Values from experiment

| formula | formation enthalpy [kJ/mol], measured |
|---|---|
| CaAg2 (Imma, KHg2 type) | -72 |
| Si(NiO2)2 (Fd-3m, powder, 298.15 K) | -1390 |
| PbSe (Fm-3m, powder) | -99 |
| PrClO (P4/nmm, powder) | -1010 |
| RbClO4 (Pnma, 298.15 K) | -437 |
| NaUO3 (Pnma, 298.15 K) | -1500 |
| LaPO4 (P21/c, powder, 298 K) | -1990 |
| ZrN (Fm-3m, powder) | -368 |
| AmCl3 (P63/m) | -978 |